Crystal; Space group; Case; Method; Remark; Result; experiment
BaPo; Fm-3m; -; r2SCAN; -; "density 6.16 g/cm³; energy above competing phases -281 meV/atom; cohesive energy 3.99 eV/atom"; density = 6.3 g/cm³ (halite type)
Er2CuGe4O12; P-1; -; HSE06; 4f levels left out; calculated least direct gap 4.60 eV; -
LiGaI4; P21/c; -; r2SCAN+rVV10; -; "density 4.50 g/cm³; energy above competing phases -28 meV/atom; cohesive energy 2.59 eV/atom"; -
Ba₃Pt₂Bi₇; No. 10; -; r2SCAN+rVV10; -; "plasma frequency 3.09 eV; rms Fermi velocity 4.88 ×10⁵ m/s; resistivity times mean free path 26.6 ×10⁻¹⁶ Ω m²; lowest plasma frequency 2.48 eV; highest plasma frequency 3.36 eV; resistivity times mean free path along best axis 22.8 ×10⁻¹⁶ Ω m²"; -
MgMoN2; P63/mmc; N vacancy, in the growth that favours it most; r2SCAN with HSE06 band edges; -; formation energy with Fermi level in mid gap 1.53 eV; -
Mg₃Au₄Zn; No. 123; -; r2SCAN; -; "reflectance (450 nm) 85 %; reflectance (550 nm) 85 %; reflectance (633 nm) 86 %; reflectance (650 nm) 85 %"; -
C; Fd-3m; interstitial H; r2SCAN with HSE06 band edges; -; "zero phonon line (electron capture at charge +1) 3.76 eV; relaxation energy (electron capture at charge +1) 2.10 eV; mean phonon energy (electron capture at charge +1) 104 meV; lower bound on the Huang Rhys factor (electron capture at charge +1) 20.2; classical barrier to nonradiative capture (electron capture at charge +1) 0.33 eV; emission peak if radiative (electron capture at charge +1) 1.66 eV"; -
K2NpGeTe4; P2/m; -; r2SCAN+rVV10; -; "band centre from the valence band top (filled shells, Ge 4s) -6.56 eV; electrons per atom (filled shells, Ge 4p) 2.0; electrons per atom (filled shells, Te 5s) 1.7; band centre from the valence band top (filled shells, Te 5s) -10.28 eV; electrons per atom (filled shells, Te 5p) 4.6; band centre from the valence band top (filled shells, Te 5p) -1.73 eV"; -
MgZnO₂; No. 160; +2.4% biaxial strain parallel to (10-10); GLLB-SC; -; calculated band gap 3.69 eV; MgZnO2 (alloy, P63mc): band gap = 4.5 eV (film)
ZnSe; R3m; holes; HSE06 with spin–orbit coupling; -; "highest power factor over relaxation time (300 K) 6.1 ×10¹⁰ W/(m K² s); highest power factor over relaxation time (600 K) 16 ×10¹⁰ W/(m K² s); highest power factor over relaxation time (900 K) 30 ×10¹⁰ W/(m K² s)"; -
HoNiSb; No. 216; -; r2SCAN; -; "electronic permittivity 16.7; ionic permittivity 2.96; refractive index 4.09; birefringence 0.000; reflectance below the gap 0.368; electronic polarisability 12.5 Å³ per formula unit"; -
C10H9F3N2O; P21; -; r2SCAN+rVV10 shifted to the HSE06 gap; -; "refractive index at long wavelengths 1.74; electronic permittivity 3.04; refractive index at 589 nm 1.81; birefringence at long wavelengths 0.397; birefringence at 589 nm 0.505; Abbe number 14"; -
ScTiSnN; P-3m1; -; PET-OMAD-S (machine-learned potential); -; volume 15.2 Å³/atom; -
Ta₃Au₄; No. 139; -; r2SCAN; -; "mean Bader basin volume (Ta) 15.1 Å³; mean Bader basin volume (Au) 19.2 Å³"; -
Sc₂Pd₃In; No. 164; -; r2SCAN; -; "mean Bader basin volume (Sc) 10.6 Å³; mean Bader basin volume (Pd) 22.1 Å³; mean Bader basin volume (In) 18.1 Å³"; -
Ti₂GaAl₃; No. 65; -; r2SCAN; -; "colour CIELAB (L*) 79; colour CIELAB (a*) -3; colour CIELAB (b*) 8; colour CIELAB (C*) 8"; -
thortveitite (Sc2Si2O7); C2/m; P on Si's site; r2SCAN with HSE06 band edges; -; "zero phonon line (hole capture at charge 0) 5.43 eV; relaxation energy (hole capture at charge 0) 0.98 eV; mean phonon energy (hole capture at charge 0) 81 meV; lower bound on the Huang Rhys factor (hole capture at charge 0) 12.0; classical barrier to nonradiative capture (hole capture at charge 0) 5.06 eV; emission peak if radiative (hole capture at charge 0) 4.45 eV"; -
InF; No. 129; -; r2SCAN+rVV10; -; "field gradient Vzz (In) -5.89 ×10²¹ V/m²; field gradient's asymmetry (In) 0.00; quadrupole coupling size (In) 110 MHz; highest NQR line (In) 18.3 MHz; field gradient Vzz (F) 0.75 ×10²¹ V/m²; field gradient's asymmetry (F) 0.00"; -
MgZrFe₄; No. 216; -; r2SCAN; -; "plasma frequency 3.56 eV; rms Fermi velocity 2.57 ×10⁵ m/s; resistivity times mean free path 12.8 ×10⁻¹⁶ Ω m²; spin polarisation of current 33 %"; -
Ba₂FeUO₆; No. 225; -; r2SCAN; -; "density 7.53 g/cm³; energy above competing phases -20 meV/atom; cohesive energy 6.15 eV/atom"; -
GaAlCl₄; No. 14; -; DD-r2SCANH with spin-orbit coupling; -; excess of the least direct gap over the band gap by DD-r2SCANH 0.07 eV; -
HoY2N3; P-3m1; -; r2SCAN; -; formation energy -1.99 eV/atom; -
NaNdS₂; No. 166; electrons as charge carriers; r2SCAN with spin–orbit coupling; -; "highest power factor over relaxation time (300 K) 12 ×10¹⁰ W/(m K² s); highest power factor over relaxation time (600 K) 33 ×10¹⁰ W/(m K² s); highest power factor over relaxation time (900 K) 59 ×10¹⁰ W/(m K² s)"; -
hexagonal WSi2; P6222; Mg substituting for W, 1 in 9; PBEsol; -; substitution energy 2.38 eV; -